Simulation summary

r2SCANh predicts that TaSbO4 (space group Pnna) (remark: without LO-TO splitting) has a maximum zone-center phonon frequency (no LO-TO splitting) of 956 1/cm.

r²SCAN predicts that Au<sub>4</sub>In<sub>2</sub>Si (space group P2<sub>1</sub>/m, #11) has an imaginary part of the dielectric constant due to interband transitions at 0.5 eV of 115, an imaginary part of the dielectric constant due to interband transitions at 0.75 eV of 75, an imaginary part of the dielectric constant due to interband transitions at 1 eV of 56, an imaginary part of the dielectric constant due to interband transitions at 1.25 eV of 43, an imaginary part of the dielectric constant due to interband transitions at 1.5 eV of 37 and an imaginary part of the dielectric constant due to interband transitions at 2 eV of 20.

HSE06 gives TiMoS2Te2 (space group P-6m2) (on the lattice of ZrMoS2Te2) a computed E<sub>gap</sub> of 0.00 eV.

r²SCAN gives Al<sub>2</sub>CS (space group P-4m2, #115) (at 600 kelvin) an a-axis phonon thermal conductivity κ<sub>ph</sub> of 45 W/m-K, a phonon thermal conductivity along b of 45 W/m-K and a lattice thermal conductivity along the c axis of 29 W/m-K.

r2SCAN+rVV10 shifted to the HSE06 gap gives RbTbCdTe3 (space group Cmcm) (remark: 4f levels left out) a computed absorption onset relative to the band gap of 0.19 eV, a direct-transition absorption onset at α = 10 × 10⁴ cm⁻¹ of 2.87 eV, a direct-transition absorption coefficient α(589 nm) of 0.00 per μm and a limiting efficiency of a 0.5-micrometre-thick solar cell based on the direct absorption spectrum of 14.0 %.

r²SCAN gives the Zr<sub>4</sub>N<sub>5</sub>(100) surface (space group I4/m, #87) an E<sub>vac</sub> − E<sub>F</sub> of 2.26 eV.

r²SCAN gives a-Si–Y–Al–O (18.5 at.% Si, 12.7 at.% Y, 5.1 at.% Al and 63.7 at.% O) (remark: a learned potential made the glass) a computed bandgap with tail states of 4.609 eV.

r²SCAN gives HfZrMn<sub>4</sub> (space group P6<sub>3</sub>mc, #186) a shear modulus G of 85.2 GPa, a tensile modulus of 193 GPa, a Poisson's coefficient ν of 0.14, a crystal density of 8.35 g/cm^3, a hydrostatic bulk modulus of 88.5 GPa and a universal anisotropy of 0.01.

PBEsol gives Ga<sub>2</sub>Al<sub>5</sub>As<sub>2</sub>Sb<sub>5</sub> (space group R3m, #160) (uniaxial strain ∥ [0001]: +1.2%) a frequency of the lowest Γ-point optical mode (negative values denote imaginary frequencies) of 28.79 1/cm.

PBE0@PBE gives SrAl<sub>2</sub>ZrO<sub>6</sub> (space group R32, #155) a computed E<sub>gap</sub> of 6.12 eV.

HSE06 predicts that NiAu<sub>4</sub>Li (space group P4/mmm, #123) (remark: without LO-TO splitting) has a maximum zone-center phonon frequency (no LO-TO splitting) of 371 1/cm.

r²SCAN predicts that YbCo4P12 (space group Im-3) has a free-carrier plasma energy without interband screening of 2.49 eV, an absorptance averaged over the solar spectrum in the opaque limit of 57 %, a visible light transmittance of a 10 nm film of 31 % and an avg. Im ε<sub>inter</sub> for λ from 800 to 2500 nm of 15.

HSE06 gives HgCd<sub>4</sub>Te<sub>5</sub> (space group I-4, #82) a computed minimum direct band gap of 1.24 eV. In experiments on HgCd4Te5 (alloy, F-43m), the band gap is 1.05 eV (300 K, optical transmission).

r²SCAN gives the Y<sub>4</sub>MgAg<sub>2</sub>Zn(0001) surface (space group R-3m, #166) (terminated by half a layer of Mg over Y) a directionally averaged tensile surface stress of 1.6 N/m.

r2SCAN+rVV10 gives BaTeO3 (space group P21/m) a crystal density of 5.67 g/cm^3, a signed distance to the hull of all other phases (positive above) of -23 meV per atom and a cohesive energy of 4.81 eV per atom.

r2SCAN+rVV10 predicts that Ba10Sb4O3 (space group I4/mmm) has an imaginary part of the dielectric constant due to interband transitions at 3 eV of 7.7 and an imaginary part of the dielectric constant due to interband transitions at 5 eV of 5.8.

r²SCAN predicts that ThV<sub>2</sub>Si<sub>2</sub>C (space group P4/mmm, #123) has a wavelength of the reflectance dip of 550 nm and a R at the reflectance dip of 44 %.

HSE06 predicts that KCuS (space group Cmcm) has a computed E<sub>gap</sub> of 1.67 eV.

r²SCAN gives Zr2TiAs2 (space group P4/mbm) an As 4p orbital occupancy per atom of 3.7 and an occupied As 4p band centre relative to E<sub>F</sub> of -4.42 eV.

r²SCAN gives Ni<sub>5</sub>Cu<sub>2</sub>Zn<sub>2</sub> (space group C2/m, #12) a C44 of 111 GPa, a C55 of 111 GPa, a C66 of 102 GPa, a C15 of -1.2 GPa, a C25 of -2.8 GPa and a C35 of -0.7 GPa.

r2SCAN+rVV10 predicts that C<sub>7</sub>H<sub>15</sub>NO<sub>3</sub> (space group P2<sub>1</sub>, #4) has a linear pressure coefficient of E<sub>g</sub> of 8.6 meV/GPa, a computed V(dE_g/dV) of -0.13 eV, a computed direct-gap volume deformation potential a<sub>V</sub> of -0.28 eV and a hydrostatic bulk modulus of 15.1 GPa.

r²SCAN predicts that Bi<sub>6</sub>O<sub>8</sub>S (space group R-3, #148) has a ratio of bulk to shear moduli (K/G) of 0.81, a longitudinal sound velocity of 2.38 km/s, a speed of sound (transverse waves) of 1.63 km/s, an average sound velocity of 1.78 km/s, a Debye temperature of 199 K and a κ<sub>min</sub> of 0.45 W/m-K.

r2SCAN+rVV10 predicts that BaP3 (space group P21/c) (at 300 K) has a 50% thermal conductivity accumulation frequency at 100 nm grain size of 49 1/cm and a 90% thermal conductivity accumulation frequency at 100 nm grain size of 108 1/cm.

HSE06 predicts that SnS (space group Imm2) (remark: doubtful: it includes the strain energy of another functional's geometry) has an enthalpy of formation of -0.36 eV per atom. Experiment gives SnS (Pnma) a formation enthalpy of -100 kJ/mol (298 K).